[r2SCAN] hexagonal GdHS (space group P-6m2): energy of formation = -1.74 eV per atom
[HSEsol] KCu2NbS4 (space group Ama2): calculated least direct gap = 2.78 eV, density = 3.47 g/cm³, energy above competing phases = -4 meV/atom
[optB88-vdW] trigonal ordered VS1.5Te0.5 (space group P3m1): density of states within about 0.2 eV of the Fermi level = 0.676 states/eV per atom, spin polarisation near the Fermi level = -34.22 %, largest spin moment on one atom = 0.661 μB
[r2SCAN+D4] Te7SCl2 (space group Cm): density = 4.54 g/cm³, energy above competing phases = 74 meV/atom
[HSE06] KPN2 (space group I-42d): calculated band gap = 5.27 eV
[r2SCAN+rVV10] RbAu2Br6Cl (space group Cc): density = 5.32 g/cm³, energy above competing phases = 36 meV/atom, cohesive energy = 2.46 eV/atom
[HSE06] monoclinic AuNbI6 (space group C2/c): calculated band gap = 1.38 eV
[r2SCAN+rVV10] monoclinic MnNb2TeS3 (space group Cc): energy of formation = -1.07 eV per atom
[r2SCAN+U] BiMnTaO6 (space group P-31c): energy of formation = -2.28 eV per atom
[r2SCAN+rVV10] cubic Na3BeCl5 (space group Fm-3m): volume = 25.4 Å³ per atom
[LDA] hexagonal CaScGeH (space group P-6m2): lowest optical phonon at the zone centre (negative if imaginary) = 90.05 cm⁻¹
[r2SCAN] monoclinic MgCd3ZnTe5 (space group Cm), neutral Mg on the Cd site (site 2 of 3), 30-atom cell: calculated widest gap near the Fermi level = 1.749 eV, calculated gap between filled and empty levels = 1.749 eV
[r2SCAN+rVV10] Tl9Te7 (space group C2/m): volume = 32.4 Å³ per atom
[PBE] hexagonal CdIn2GeO6 (space group P-6m2) (remark: doubtful: it includes the strain energy of another functional's geometry): energy of formation = -1.26 eV per atom
[SCAN] wurtzite CdS (space group P63mc): volume = 25.3 Å³ per atom [experiment: volume = 25.12 Å³/atom (diffraction)]
[PBE] OsBC (space group P-6m2), on the lattice of MnBC: mean distance to the nearest neighbour = 1.884 Å, mean distance from the Os site to its 12 nearest neighbours = 2.449 Å